First-principles data

Q: What does a learned potential, quasi-harmonic to first order, on a structure that the potential relaxed and DFT didn't give for NiSi2P3 (space group Imm2)?
A: The mean linear thermal expansion at 300 K by a learned potential is 2.8 10⁻⁶/K, the mean linear thermal expansion from 300 to 1000 K by a learned potential is 3.9 10⁻⁶/K, the mean Grüneisen parameter at 300 K by a learned potential is 0.49, the thermal pressure coefficient at 300 K by a learned potential is 0.96 MPa/K, the thermal expansion along a at 300 K by a learned potential is 2.2 10⁻⁶/K and the thermal expansion along b at 300 K by a learned potential is 1.8 10⁻⁶/K.

Q: What does r²SCAN give for rhombohedral lutetium sesquitelluride (space group R-3)?
A: The net moment is 0.00 μB/atom.

Task: estimate the GGA-PBE result for cubic LiYbSn (space group F-43m).
Answer: density 6.61 g/cm³, energy above competing phases 225 meV/atom, cohesive energy 2.50 eV/atom and states at Fermi level 1.48 per eV per atom

Q: What does r2SCAN+rVV10 give for tetragonal lanthanum sesquichloride (space group I4/mmm)?
A: The volume is 24.4 Å³/atom.

Task: estimate the a relaxation time of 10 fs in r2SCAN with spin-orbit coupling result for CuCl (space group P3121) (temperature: 600, doping: 21).
Answer: peak power factor with electrons at 600 K for 10 fs 9.6 μW/(cm K²) and peak power factor with holes at 600 K for 10 fs 30.2 μW/(cm K²)

Measurements on ZnSnAs2 (I-42d) find a formation enthalpy of -0.152 eV/atom.
Task: estimate the HSE result for chalcopyrite zinc tin diarsenide.
Answer: energy of formation -0.26 eV/atom

Task: estimate the r²SCAN result for CoO2 (space group I-42d).
Answer: largest atomic moment 2.60 μB, magnetisation 0.00 T and lead of parallel spins over the best other order -548.6 meV per magnetic atom

Task: estimate the r²SCAN result for D023-ZrGa3.
Answer: root-mean-square Fermi velocity 8.57 10⁵ m/s

Q: What does r2SCAN, of the electrons alone give for tetragonal KNa2Ag2Cl5 (space group I4/mmm)?
A: The refractive index is 1.771 and the birefringence is 0.022.

Q: What does GGA-PBEsol give for cubic Lu2ZnS4 (space group Fd-3m) (on the lattice of Lu2CdS4)?
A: The shear modulus (Hill average) is 32.19 GPa, the Young's modulus (Hill average) is 80.64 GPa, the elastic constant C11 is 91.28 GPa, the elastic constant C12 is 35.90 GPa and the elastic constant C44 is 35.59 GPa.

Task: estimate the revPBE result for tetragonal ordered Si0.5Ge0.25Sn0.25 (space group P-4m2).
Answer: computed band gap 0.23 eV

Task: estimate the PET-MAD-S 1.6 (machine-learned potential) result for cubic Ga3BP4 (space group P-43m).
Answer: shear modulus (Hill average) 66.04 GPa, Young's modulus (Hill average) 160.9 GPa, highest zone-centre vibration of the computed cell 573.1 cm⁻¹, energy of mixing from BP and GaP in the F-43m structure 137.6 meV/atom, Poisson's ratio (Hill average) 0.218 and Vickers hardness (empirical estimate) 9.972 GPa

Task: estimate the r²SCAN result for hexagonal Mg3PtAu2In3 (space group P-62m).
Answer: net moment 0.00 μB/atom

Q: What does GGA-PBEsol give for hexagonal ZrNbGaC (space group P-6m2)?
A: The phonon-limited resistivity at 300 K along the best direction is 39.85 μΩ cm, the ratio of the highest to the lowest resistivity by direction is 1.48, the phonon-limited resistivity at 77 K by Ziman's formula is 7.33 μΩ cm, the rise of the phonon-limited resistivity with temperature at 300 K is 0.37 % per K, the Drude lifetime of the electrons at 300 K is 11.6 fs and the plasma energy in PBEsol is 3.07 eV.

Task: estimate the r²SCAN result for monoclinic La8TiP (space group C2).
Answer: largest atomic moment 1.79 μB, magnetisation 0.00 T and size of the spin polarisation at Fermi level 0.0 %

Q: What does GGA-PBEsol give for tetragonal Cs7Ni2F11 (space group I4/mmm)?
A: The computed band gap is 1.28 eV.

Task: estimate the HSE result for monoclinic lithium aluminum tetrafluoride (space group P21/c).
Answer: computed least direct gap 10.20 eV

Experiment gives Fe2N (Pbcn) an ordered moment of 0.06 μB (for Fe, average moment per Fe). Experiment gives Fe2N (ζ, Pbcn) a saturation moment per atom of 0.033 μB.
Q: What does r²SCAN give for orthorhombic diiron nitride (space group Pnnm)?
A: The largest atomic moment is 2.60 μB, the magnetisation is 0.00 T, the size of the spin polarisation at Fermi level is 0.0 % and the lead of parallel spins over the best other order is -27.1 meV per magnetic atom.

Q: What does r2SCAN+rVV10 give for tetragonal LiCu2TaTe4 (space group I-42m)?
A: The exfoliation energy is 19.1 meV/Å².

Q: What does GGA-PBE give for hexagonal TiPt2 (space group P6422)?
A: The energy of formation is -0.85 eV/atom.

Q: What does r2SCAN+rVV10 give for orthorhombic Cd2AlCl5 (space group I222)?
A: The energy of formation is -1.34 eV/atom.

When SnS (Pnma) is measured, the electron mass is 0.45 m_e (orthorhombic, density-of-states).
Task: estimate the r²SCAN result for orthorhombic tin(II) sulfide (space group Pnma).
Answer: mean electron mass 0.21 m_e

Q: What does r²SCAN give for monoclinic LiNbMoO6 (space group Pc)?
A: The volume is 11.9 Å³/atom.

Q: What does r2SCAN+rVV10 give for ZrTi2S6 (space group P21/m)?
A: The energy of formation is -1.59 eV/atom.